Experimental results

Researchers measured WB (α, MoB type, I41/amd, 16 atoms per cell) and found that its volume of the unit cell is 164.3 Å³, or 10.27 Å³ per atom.
Researchers measured MgFe2O4 (spinel, Fd-3m, 56 atoms per cell, synthetic) and found that its volume of the unit cell is 589.1 Å³, or 10.52 Å³ per atom.
Researchers measured SrF2 (Fm-3m, 12 atoms per cell, 300 K) and found that its volume of the unit cell is 195.1 Å³, or 16.26 Å³ per atom.
Researchers measured XeF2 (body-centered tetragonal, I4/mmm, 6 atoms per cell) and found that its volume of the unit cell is 130.2 Å³, or 21.71 Å³ per atom.
When Tl2MoCl6 (K2PtCl6 type, Fm-3m, 36 atoms per cell) is measured, the volume of the unit cell is 952.8 Å³, or 26.47 Å³ per atom.
When MnSnTeO6 (chiral trigonal, MnSb2O6 type, P321, Z = 3, 300 K, X-ray powder diffraction) is measured, the volume of the unit cell is 320.3 Å³, or 11.86 Å³ per atom.
Researchers measured AlBO3 (R-3c, hexagonal axes, Z = 6, diffraction) and found that its volume of the unit cell is 237.2 Å³, or 7.91 Å³ per atom.
When CaTiO3 (Pnma, Z = 4, diffraction) is measured, the volume of the unit cell is 223.6 Å³, or 11.18 Å³ per atom.
Researchers measured ZnS (cubic, F-43m, 8 atoms per cell, 300 K) and found that its volume of the unit cell is 158.3 Å³, or 19.79 Å³ per atom.
Researchers measured Ir (fcc, Fm-3m, 4 atoms per cell) and found that its volume of the unit cell is 57.51 Å³, or 14.38 Å³ per atom.
When Sn2Bi2Te5 (P-3m1, Z = 1, powder X-ray diffraction) is measured, the volume of the unit cell is 297.7 Å³, or 33.08 Å³ per atom.
Researchers measured Ba3V2O8 (R-3m, hexagonal axes, Z = 3, diffraction) and found that its volume of the unit cell is 612.2 Å³, or 15.70 Å³ per atom.
When Zr4Fe2N (Fd-3m, Z = 16, powder, X-ray diffraction) is measured, the volume of the unit cell is 1816 Å³, or 16.21 Å³ per atom.
Researchers measured Ar (β (hcp, Mg type), P63/mmc, 2 atoms per cell) and found that its volume of the unit cell is 75.19 Å³, or 37.59 Å³ per atom.
Researchers measured RbAg2SbS4 (P3221, Z = 3, diffraction) and found that its volume of the unit cell is 635.7 Å³, or 26.49 Å³ per atom.
Researchers measured ZnAl2O4 (gahnite, spinel, Fd-3m, Z = 8) and found that its volume of the unit cell is 535.4 Å³, or 9.56 Å³ per atom.
When C8H9N3O (P-1, 42 atoms per cell, 200 K, diffraction) is measured, the volume of the unit cell is 402.4 Å³, or 9.58 Å³ per atom.
When K2TeBr6 (P21/c, 18 atoms per cell, diffraction) is measured, the volume of the unit cell is 605 Å³, or 33.61 Å³ per atom.
When GdCo3B2 (P6/mmm, 6 atoms per cell, X-ray diffraction) is measured, the volume of the unit cell is 66.91 Å³, or 11.15 Å³ per atom.
When RbH3Se2O6 (P212121, Z = 8, diffraction) is measured, the volume of the unit cell is 1329 Å³, or 13.84 Å³ per atom.
Researchers measured ScH13Cl2O7 (Pnnm, Z = 4, diffraction) and found that its volume of the unit cell is 972.3 Å³, or 10.57 Å³ per atom.
Researchers measured HfPtSi (Pnma, Z = 4, X-ray diffraction) and found that its volume of the unit cell is 190.4 Å³, or 15.87 Å³ per atom.
Researchers measured RbCdGeAs2 (P-1, Z = 4, 173 K, diffraction) and found that its volume of the unit cell is 546 Å³, or 27.30 Å³ per atom.
When ScB2 (P6/mmm, 3 atoms per cell, 298 K) is measured, the volume of the unit cell is 30.17 Å³, or 10.06 Å³ per atom.
Researchers measured SiO2 (P42/mnm, Z = 2, powder X-ray diffraction) and found that its volume of the unit cell is 46.53 Å³, or 7.75 Å³ per atom.
Researchers measured SrHg (cubic, Pm-3m, Z = 1) and found that its volume of the unit cell is 60.33 Å³, or 30.16 Å³ per atom.
Researchers measured Nb5Se4 (Ti5Te4 type, I4/m, 18 atoms per cell) and found that its volume of the unit cell is 336.4 Å³, or 18.69 Å³ per atom.
When Al2Pu (MgCu2 type, Fd-3m, Z = 8, Al-rich) is measured, the volume of the unit cell is 481.2 Å³, or 20.05 Å³ per atom.
When C2H3O2N (P-1, Z = 4, 150 K, diffraction) is measured, the volume of the unit cell is 290.5 Å³, or 9.08 Å³ per atom.
Researchers measured YbGa8Cu4 (I4/mmm, Z = 2, 296 K, diffraction) and found that its volume of the unit cell is 385.9 Å³, or 14.84 Å³ per atom.
When C5H4O2N4 (P-1, 60 atoms per cell, 295 K, diffraction) is measured, the volume of the unit cell is 683.9 Å³, or 11.40 Å³ per atom.
Researchers measured Pd4Se (P-421c, Z = 2) and found that its volume of the unit cell is 154.4 Å³, or 15.44 Å³ per atom.